Simulation summary

| Crystal | Symmetry | System | Theory | Electronic specific heat coefficient [mJ/(mol K²)] | measured |
|---|---|---|---|---|---|
| AuNiS2 | P2/c, No. 13 | - | PBEsol+DMFT | 6.596 | - |
| HfCoPt2 | I4/mmm, No. 139 | (100)-oriented surface, slab thickness = 7.8 Å | PBEsol+DMFT | 14.248 | - |
| PtRu3 | Pm-3m, No. 221 | cell parameters taken from PtCu3 | PBEsol+DMFT | 10.496 | - |
| Ti4CoHg | P4/mmm | - | PBEsol+DMFT | 13.206 | - |
| ScPtCoIn | F-43m | - | PBEsol+DMFT | 43.44 | - |
| Nb3In | P4/mmm, No. 123 | - | PBEsol+DMFT | 6.432 | - |
| HfRh2Ni | P4/mmm, No. 123 | - | PBEsol+DMFT | 13.176 | - |
| AlCo3 | Pm-3m, No. 221 | -1.5% (001) biaxial strain | PBEsol+DMFT | 39.644 | - |
| Ti3Ru2CoAl3 | P-62m | - | PBEsol+DMFT | 15.300 | - |
| niobium monoxide (NbO) | P4/nmm, No. 129 | cell parameters taken from VO | PBEsol+DMFT | 1.704 | unstrained NbO (ordered defect NaCl, Pm-3m): Sommerfeld coefficient = 2.48 mJ/(mol K²) |
| Ni5AsTe2 | I4/mmm, No. 139 | sheet, 1 monolayer | PBEsol+DMFT | 16.640 | - |
| nickel subsulfide (Ni3S2) | R32, No. 155 | - | PBEsol+DMFT | 7.730 | Sommerfeld coefficient = 8.1 mJ/(mol K²) (at low temperatures, by heat-pulse calorimetry) |
| Hf3Ru2Ga | P4/mmm, No. 123 | - | PBEsol+DMFT | 8.574 | - |
| TiNbCr4 | F-43m, No. 216 | - | PBEsol+DMFT | 10.686 | - |
| vanadium digermanide (VGe2) | I4/mmm, No. 139 | - | PBEsol+DMFT | 3.648 | - |
| La2RuCo3 | P63/mmc, No. 194 | (10-10)-oriented surface, slab thickness = 8.9 Å | PBEsol+DMFT | 60.18 | - |
| TiSnS2Te2 | P3m1, No. 156 | - | PBEsol+DMFT | 3.780 | - |
| ZrTi2Si2 | P4/mbm, No. 127 | -3% uniaxial strain parallel to [001] | PBEsol+DMFT | 9.540 | - |
| Y2Ni2Ga | Immm, No. 71 | - | PBEsol+DMFT | 8.290 | - |
| CrCo | Pm-3m, No. 221 | - | PBEsol+DMFT | 58.64 | - |
| D022-type trinickel aluminide (Ni3Al) | - | - | PBEsol+DMFT | 16.260 | Ni3Al (Cu3Au type, Pm-3m): Sommerfeld coefficient = 26 mJ/(mol K²) |
| Co2CuIn2 | I4/mmm | - | PBEsol+DMFT | 89.55 | - |
| V3S2 | I4/mmm, No. 139 | P = 3 GPa | PBEsol+DMFT | 9.070 | - |
| ordered V3Ge0.5Sn0.5 | Pm-3, No. 200 | P = 6 GPa | PBEsol+DMFT | 24.240 | - |
| nickel diantimonide (NiSb2) | Pa-3, No. 205 | - | PBEsol+DMFT | 2.463 | - |
| WVTe4 | R3m | on the lattice of WMoTe4 | PBEsol+DMFT | 19.344 | - |
| VRh2Ga | I4/mmm | - | PBEsol+DMFT | 13.744 | - |
| Cr5Al | Cmmm | (100) surface, 8.2 Å film | PBEsol+DMFT | 34.038 | - |
| MnB | Cmcm | -1.6% biaxial strain in the (010) plane | PBEsol+DMFT | 15.176 | unstrained MnB (Pnma): Sommerfeld coefficient = 5.48 mJ/(mol K²) |
| WRu2Zn | Fm-3m, No. 225 | - | PBEsol+DMFT | 1.416 | - |
| molybdenum monoarsenide (MoAs) | P-6m2, No. 187 | - | PBEsol+DMFT | 2.348 | - |
| TiRu2Ni | P4/mmm | on the lattice of WRu2Ni | PBEsol+DMFT | 12.440 | - |